Calculated properties

We ran HSEsol on trigonal SnCdTe2 [P3m1, #156] (biaxially strained by +3% in the (0001) plane, cell otherwise fixed) and found that its computed lowest direct band-gap energy E_dir is 0.441 eV.

When rhombohedral CuSiPS [R3m, #160] (same cell size and shape as CuSiAsS) is calculated with HSE06 hybrid DFT, the computed lowest direct band-gap energy E_dir is 1.347 eV.

We ran DFT-LDA on tetragonal K2HgSiSe4 [I-42m, #121] (uniaxial strain ε = -1.2% along [001]) and found that its computed lowest direct band-gap energy E_dir is 1.862 eV.

We ran evGW0@r2SCAN on AgBC4N4 [P-43m] and found that its computed lowest direct band-gap energy E_dir is 7.951 eV and its median optical transition energy is 12.01 eV.

We ran r2SCAN meta-GGA on monoclinic MgZn3S4 [C2/m, #12] and found that its computed lowest direct band-gap energy E_dir is 1.060 eV. As measured, Zn0.75Mg0.25S (alloy, P63mc) has a band gap of 3.95 eV (film, 300 K, optical transmission).

We ran rVV10 on a two-dimensional crystal of monoclinic HfZrS3Se [C2/m, #12] (1 ML) and found that its computed lowest direct band-gap energy E_dir is 0.916 eV.

We ran SG4 on tetragonal Cd4SSe3 [P-4m2, #115] and found that its computed lowest direct band-gap energy E_dir is 0.645 eV.

When a monoclinic CaBiS2Br(010) slab [C2/m, #12] (thickness t = 6.0 Å) is calculated with r2SCAN meta-GGA, the computed lowest direct band-gap energy E_dir is 1.797 eV.

When trigonal Ga5Al3TeSe7 [P3m1, #156] (P = 6 GPa) is calculated with HSE06+D3, the computed lowest direct band-gap energy E_dir is 1.712 eV and the mh* (harmonic average over directions) is 0.274 mₑ.

We ran HSE06+D3(BJ) on trigonal MoCl6 [P-31m, #162] and found that its computed lowest direct band-gap energy E_dir is 1.819 eV.

We ran HSE06 hybrid DFT on orthorhombic Si7C [Pmm2, #25] (uniaxial strain ε = -1.2% along [010]) and found that its computed lowest direct band-gap energy E_dir is 0.309 eV, its E(ε) − E(0) is 1.802 meV/atom and its uniaxial stress (+ tensile, − compressive) is -2.783 GPa.

When tetragonal GaAl4As2Sb3 [I-4m2, #119] (biaxially strained by -1.5% in the (001) plane, cell otherwise fixed) is calculated with AK13, the computed lowest direct band-gap energy E_dir is 1.800 eV.